First-principles data

PBE predicts that Cr2 Cs1 F6 (Fd-3m) has a density ρ of 3.90 g/cm³, an E_compound − E_competing phases of 4 meV/atom, a cohesive energy of the solid of 4.40 eV per atom and a total density of states (TDOS) at EF of 0.35 per eV per atom.
GFN1-xTB (tight binding) gives As1 Ga4 P2 Sb1 (I-4) (under biaxial strain of -0.8% in the (110) plane) a total energy per atom referenced to zero strain of 1.174 meV/atom and a mean biaxial stress (tension positive) of -0.985 GPa.
r2SCAN+rVV10 predicts that Bi1 Cl6 Cs2 (I4/mmm) has a max. atomic moment of 0.10 μ_B, a Js of 0.00 T and a spin polarization ratio at the Fermi energy (absolute value) of 0.0 %.
PBEsol predicts that orthorhombic palladium monosilicide (under biaxial strain of +4.5% in the (010) plane) has an a-axis lattice constant of 5.793 Å, a lattice constant b of 3.192 Å, a unit-cell edge length c of 6.361 Å, a density ρ of 7.594 g/cm³, an average distance from each atom to its closest neighbor of 2.476 Å and a shortest bond length from Pd to its first coordination sphere of 2.476 Å. Experimentally, PdSi (Pnma) has a = 5.617, b = 3.391, c = 6.153 Å (diffraction, on the paper's own axes). Experimentally, unstrained PdSi (MnP type, Pnma) has a density of 7.693 g/cm³ (X-ray density).
r2SCAN, of the electrons alone, at long wavelengths gives C2 O4 Ta1 (Cm) an optical birefringence of 0.193 and a n of 1.978.
r2SCAN, of the electrons alone, at long wavelengths predicts that Ag1 Br4 K3 (Pm-3m) has an optical birefringence of 0.000 and a n of 1.758.
r2SCAN+D4 gives SCl2 (P212121) a ΔEf of -0.23 eV per atom.
PBEsol, for the best-conducting or the mean polarisation predicts that Li2 O5 Sc3 (C2/m) (wavelength: 633, thickness: 200) has a lowest plasmon energy for the electric field along the most conductive direction or averaged over directions of 2.05 eV and a photon energy at which the interband ε2 reaches 1 for the best-conducting or the mean polarization of 4.83 eV.
PBEsol gives HfZr2N3 (I4/mmm) an a-axis lattice constant of 3.206 Å, a unit-cell edge length c of 13.61 Å, a density ρ of 9.561 g/cm³ and an average distance from each atom to its closest neighbor of 2.247 Å.
r2SCAN+rVV10 predicts that ZrCl4 (P21/c) has an atomic volume of 26.2 Å^3/atom. As measured, ZrCl4 (P2/c) has a volume of 27.82 Å³/atom (diffraction).
r2SCAN predicts that Al1 Cs2 F6 Li1 (R-3m) has a ΔEf of -3.43 eV per atom.
HSE06@PBE predicts that half-Heusler LiZnAs (F-43m) has a calculated Eg (direct) of 1.534 eV. In the lab, it shows a band gap of 1.51 eV (300 K, optical absorption edge).
r2SCAN gives AgBiTe2 (R-3m) a density ρ of 7.99 g/cm³, an E_compound − E_competing phases of 24 meV/atom and a cohesive energy of the solid of 2.60 eV per atom. Experimentally, AgBiTe2 (phase not stated) has a density of 8.14 g/cm³ (X-ray density).
PET-MAD-S 1.6+D3(BJ) (machine-learned potential) gives CuAu-ordered Ga2PAs (P-4m2) (under biaxial strain of +2.25% in the (001) plane) an atomic volume of 21.7 Å^3/atom.
MACE-MPA-0 (machine-learned potential) gives Al1 As2 In2 Sb1 (I-4m2) a lowest Γ-point phonon frequency excluding acoustic modes (imaginary reported as negative) of 49.23 1/cm.
spin-polarised G₀W₀@r2SCAN (with PBEsol+U's spin-orbit coupling added) predicts that MnV2O4 (I41/a) (start: r²SCAN) has a conduction band edge spin splitting (r2SCAN+G0W0 with SOC) of 0.25 eV and an energy of the lowest unoccupied d level above the conduction band minimum (G0W0 on r2SCAN, with SOC) of 0.00 eV.
PBEsol predicts that antifluorite dilithium oxide (under biaxial strain of +2.4% in the (111) plane) has a total energy per atom referenced to zero strain of 4.242 meV/atom and a mean biaxial stress (tension positive) of 3.948 GPa.
r2SCAN predicts that B2NAs (P-4m2) has a ΔEf of 0.02 eV per atom.
r2SCAN gives Si4 Ta1 W1 (P4/mmm) (remark: doubtful) a Drude plasma energy ħω_p along the c axis of 2.308 eV.
rVV10 predicts that gamma-CuTi-type ZrAg (+3.6% [110] uniaxial strain, lateral dimensions fixed) has a DOS within ~0.2 eV of EF of 0.610 states/eV per atom, a mean Fermi speed of 4.389 10⁵ m/s, a total energy per atom referenced to zero strain of 13.88 meV/atom and a stress along the uniaxial loading direction (positive for tension) of 5.817 GPa.
r2SCAN predicts that C1 Hf1 N1 Nb1 (P3m1) has a ΔEf of -1.21 eV per atom.
MACE-MPA-0 (machine-learned potential) predicts that calcium disilicide (CaSi2) (I4_1/amd) has a ΔEf of -0.36 eV per atom. When CaSi2 (C12, R-3m) is measured, the formation enthalpy is -151 kJ/mol (298 K).
r2SCAN+D4 predicts that GeBrCl (P3m1) has a ΔEf of -0.70 eV per atom.
LDA predicts that YSbTe (P4/nmm) has a net magnetic moment μ of 0.00 μ_B/atom.
PBEsol predicts that Pt2Si (I4/mmm) (+2.25% uniaxial strain along [100]) has a calculated energy gap of 0.00 eV.
HSE06+D3 gives Bi1 Ca1 Cl1 O2 (I4mm) a calculated energy gap of 3.40 eV.
PBE+D3(BJ) gives a 2D sheet of titanium disulphide (TiS2) (P-3m1) (number of layers: 1) a cleavage energy of 0.53 J/m^2.
PBEsol gives monoclinic digallium trisulfide (Cc) a calculated Eg (direct) of 1.502 eV. In the lab, Ga2S3 (Cc) shows a band gap of 3.2 eV.
PBE gives trinickel nitride (Ni3N) (P6_322) (remark: doubtful: it includes the strain energy of another functional's geometry) a ΔEf of 0.04 eV per atom.
PET-OMAD-S (machine-learned potential) predicts that Heusler ScPd2Al (Fm-3m) has a G_Hill of 34.75 GPa, a polycrystalline Young's modulus (Hill) of 95.90 GPa, an elastic modulus C11 of 162.4 GPa, an elastic modulus C12 of 118.2 GPa, an elastic modulus C44 of 47.08 GPa and a Hill-averaged Poisson ratio of 0.380.
r2SCAN+rVV10 predicts that the (10-11) surface plane of NiAs-type scandium monotelluride has a surface energy of 0.97 J/m^2.
PET-OMat-S (machine-learned potential) predicts that VCd3 (I4/mmm) (remark: doubtful: it relaxed to a cell whose proportions differ from the given one's by over 8%) has a bulk elastic modulus of 60 GPa.